DFT results

With HISS, we obtain for ZrVSn (space group P4/nmm) (on the lattice of ZrTiSn) a calculated electronic band gap of 0.00 eV.
Calculations on C₁₄H₈Cl₄N₂OS (space group P-1) with r2SCAN+rVV10 yield an energy above the ground-state hull of 272 meV atom⁻¹, a cohesive energy of 5.02 eV atom⁻¹ and a ρ_calc of 1.75 g/cm3.
Calculations on the (11-20) surface of Be₂Hf (space group P6/mmm) (5.6 Å thick) with LDA yield a N(E) within ~0.2 eV of EF of 0.912 states/eV per atom.
With r2SCAN+rVV10 shifted to the HSE06 gap, we obtain for C₈H₁₂Cl₃N₅Os (space group C2/c) a n∞ of 1.83, an optical dielectric constant of 3.35, a RI at 589 nm of 1.88, a long-wavelength refractive-index anisotropy of 0.022, a birefringence at 589 nm of 0.037 and an Abbe number Vd of 20.
Calculations on Ca₂AgAuP₂ (space group P-6m2) with r2SCAN yield a solar absorptivity of the opaque material of 61 %, a luminous transmittance of a 10 nm thick film of 24 %, a spectral width of the hyperbolic regime of 0.00 eV and a mean interband ε″ (800–2500 nm) of 4.8.
Calculations on Ni₃TeO₆ (space group R3) (double counting: following, bands: r2scan, kelvin: 600, wavelength: 633) with r2SCAN+DMFT at 600 K with no U on the anions yield a band gap in the paramagnetic state (DMFT optics) of 1.7 eV, a R(633 nm) from DMFT of 13 %, an absorption coefficient at a wavelength of 633 nm from dynamical mean-field theory of 0.2 per μm, an E(α = 5 μm⁻¹) in DMFT (insulator) of 3.0 eV and an α_sol (200 nm insulator film, DMFT) of 11 %. In the lab, Ni3TeO6 (R3) shows an optical gap of 2.6 eV (roughly, the onset of strong interband transitions, at 4.2 and 300 K, from optical transmittance, on a single crystal).
With r2SCAN+rVV10, we obtain for Cs₃Ca₂USe₆ (space group C2/m) a net spin moment of 0.00 μB per atom.
Calculations on ordered Na₂Se₀.₈S₀.₂ (space group I4/m) with r2SCAN+rVV10 yield a nearest-neighbour Na–S distance of 2.85 Å and a nearest-neighbour Na–Se distance of 2.91 Å.
With r2SCAN, we obtain for Cu₅Al₃ (space group Cmmm) an Im ε_inter at ħω = 0.5 eV of 56, an Im ε_inter at ħω = 0.75 eV of 27, an Im ε_inter at ħω = 1 eV of 8.0, an Im ε_inter at ħω = 1.25 eV of 4.2, an Im ε_inter at ħω = 1.5 eV of 6.0 and an Im ε_inter at ħω = 2 eV of 25.
Calculations on YTi₃N₅ (space group Cmcm) with r2SCAN yield a calculated electronic band gap of 0.00 eV.
Calculations on AuInS2 (space group R-3m) with r2SCAN yield a Fröhlich coupling constant α for electrons of 0.616, a polaron binding energy E_pol (electron) of 16 meV, an electron polaron effective mass of 0.24 mₑ, a hole Fröhlich coupling constant of 1.19, a binding energy of the hole polaron of 31 meV and a m_pol (holes) of 0.82 mₑ.
With r2SCAN, we obtain for amorphous Co39B23Fe21Zr17 (remark: a learned potential made the glass) a density d of 7.49 g/cm3.
With r2SCAN with spin–orbit coupling, we obtain for holes in Ca₃Ti₂O₇ (space group I4/mmm) a Seebeck coefficient S at T = 600 K and doping concentration 1e+18 cm⁻³ of 720 uV/K, a Seebeck coefficient S at T = 600 K and doping concentration 1e+19 cm⁻³ of 522 uV/K, a Seebeck coefficient S at T = 600 K and doping concentration 1e+20 cm⁻³ of 326 uV/K and a Seebeck coefficient S at T = 600 K and doping concentration 1e+21 cm⁻³ of 159 uV/K.
Calculations on Ag2HfCl6 (space group P-31m) with r2SCAN with spin–orbit coupling yield a valence-band spin-splitting energy of 0.00 meV, a valence-band spin-splitting constant of 0.00 eV Å, a spin splitting of the conduction band of 0.00 meV and a linear spin-splitting coefficient of the conduction band of 0.00 eV Å.
Calculations on CaY2F8 (space group C2/m) with SCAN+rVV10 (remark: doubtful: it relaxed to a cell whose proportions differ from the given one's by over 8%) yield a heat of formation of -4.38 eV atom⁻¹.
Calculations on R-3m Cs2O(10-14) on P31c Ge3N4(10-10) with r2SCAN+rVV10 with HSE06 band edges yield a valence band offset Ev(Cs₂O) − Ev(Ge₃N₄) of 1.29 eV and a conduction band offset Ec(Cs₂O) − Ec(Ge₃N₄) of -0.262 eV.